tetragonal Fe2CaSrAs2F2 (space group P4mm), T = 300 K
functional: r²SCAN
intragranular κ_lat along the a axis (grain size 100 nm): 4.8 W m⁻¹ K⁻¹
b-axis κph within one 100 nm crystallite: 4.8 W m⁻¹ K⁻¹
lattice contribution to the thermal conductivity along c within one grain of size 100 nm: 2.2 W m⁻¹ K⁻¹

triclinic NaSi3BO8 (space group P-1)
functional: HSE06+D3
compression modulus: 80 GPa
observed: bulk modulus = 69.8 GPa (triclinic feldspar, B ordered in T1o, single crystal, 300 K, high-pressure single-crystal X-ray diffraction)

LaAl0.25Lu0.75O3/LaAl0.5Y0.5O3 (substrate: LaAl0.5Y0.5O3(001))
functional: a dielectric-dependent hybrid with spin–orbit coupling
remark: this method failed a lab check: barrier for electrons
band offset CBM(LaAl0.5Y0.5O3) − CBM(LaAl0.25Lu0.75O3): -0.170 eV

monoclinic PtP2 (space group C2/c)
functional: HSE
calculated band gap: 0.65 eV

tetragonal GaPd7Ca2P3 (space group I-4m2)
functional: r²SCAN
electronic density of states at the Fermi level N(EF): 0.41 per eV per atom

tetragonal GaSrF5 (space group I4/m)
functional: r²SCAN
average partial charge on strontium by Bader partitioning: 1.77 e
average partial charge on gallium by Bader partitioning: 2.22 e
average partial charge on fluorine by Bader partitioning: -0.80 e

hexagonal Pd5Ca (space group P6/mmm)
functional: r²SCAN
mean atomic volume: 17.9 Å^3/atom
observed: volume = 16.15 Å³/atom (diffraction)

orthorhombic Hf2TiWAlN5 (space group Imm2)
functional: GGA-PBEsol
calculated density: 11.26 g/cm3
average nearest-neighbor distance ⟨dNN⟩: 2.115 Å
a: 3.018 Å
unit cell dimension b: 4.344 Å
lattice parameter c: 15.43 Å
average Al-site bond length (6 nearest neighbors): 2.071 Å

zincite (ZnO)
functional: HSE
calculated band gap: 2.51 eV
observed: band gap = 3.2 eV (300 K)

amorphous TiO2, interstitial Co
functional: HSE
remark: this method missed its lab check; a learned potential made the glass
standard deviation of the site distribution of vertical levels for the +3 to +2 transition, referenced to the valence band top: 0.15 eV
standard deviation of the site distribution of vertical levels for the +2 to +3 transition, referenced to the valence band top: 0.23 eV
standard deviation of the site distribution of vertical levels for the +1 to +2 transition, referenced to the valence band top: 0.09 eV

Zr6PtBi (space group Pm-3)
functional: r²SCAN
compression modulus: 119 GPa

monoclinic Sm5O10Se2Cl3 (space group C2/m)
functional: r²SCAN
b-axis hole effective mass: 0.72 m₀
hole effective mass along the a axis: 22 m₀

PbHgSe2 (space group P3m1)
functional: r2SCAN+rVV10
net magnetic moment μ: 0.00 μB/atom

monoclinic BiSr4I5 (space group C2/m), Sr-site vacancy, Wyckoff 4i, x = 0.17, y = 0, z = 0.11, growth conditions giving the defect its lowest formation energy
functional: r2SCAN+rVV10 with HSE06 band edges
remark: further charges may be stable
E_f(q = -1, EF = E_VBM): 2.43 eV
E_f(q = -2, EF = E_VBM): 3.52 eV

hexagonal Al3GaN4 (space group P63mc)
functional: HSE
net magnetic moment μ: 0.00 μB/atom

tetragonal Ni2YSiP (space group I4mm)
functional: r²SCAN
a: 3.885 Å
lattice parameter c: 9.457 Å
calculated density: 6.174 g/cm3
average nearest-neighbor distance ⟨dNN⟩: 2.417 Å
shortest interatomic contact: 2.275 Å